Calculated properties

- ZrAl8C7 [R-3m]: r2SCAN meta-GGA (remark: without LO-TO splitting) highest Γ-point phonon frequency 877 cm^-1
- TaNi6Sn [P4/mmm], +1% biaxial strain in the (110) plane: r2SCAN meta-GGA (remark: without LO-TO splitting) highest Γ-point phonon frequency 254 cm^-1
- α-rhombohedral B, pressure: 5 GPa: GGA-PBEsol (remark: without LO-TO splitting) highest Γ-point phonon frequency 1211 cm^-1
- NbW4 [I4/m]: GGA-PBEsol (remark: without LO-TO splitting) highest Γ-point phonon frequency 259 cm^-1
- IrSbS [P21/c]: PET-MAD-S 1.6 (machine-learned potential) (remark: without LO-TO splitting) highest Γ-point phonon frequency 339 cm^-1
- Rb2KTlCl4 [P2/m], in the unit cell of Rb2KTlBr4: r2SCAN meta-GGA (remark: without LO-TO splitting) highest Γ-point phonon frequency 128 cm^-1
- Ta2CrCo [Fm-3m]: HSE06 hybrid DFT (remark: without LO-TO splitting) highest Γ-point phonon frequency 278 cm^-1
- K2BeO2 [P21/c]: r2SCAN meta-GGA (remark: without LO-TO splitting) highest Γ-point phonon frequency 1182 cm^-1
- SrPd2Sb [R-3m]: GGA-PBEsol (remark: without LO-TO splitting) highest Γ-point phonon frequency 190 cm^-1
- HgZnCdSe3 [Cc], -2% uniaxial strain along [010]: r2SCAN meta-GGA (remark: without LO-TO splitting) highest Γ-point phonon frequency 211 cm^-1
- ilmenite-type MgTiO3: vdW-DF3-opt2 (remark: without LO-TO splitting) highest Γ-point phonon frequency 700 cm^-1 [lab value: highest zone-centre phonon 714 cm⁻¹ (powder, 293 K, Raman spectroscopy)]
- Cs2PbH4 [I4/mmm]: HSE06 hybrid DFT (remark: without LO-TO splitting) highest Γ-point phonon frequency 881 cm^-1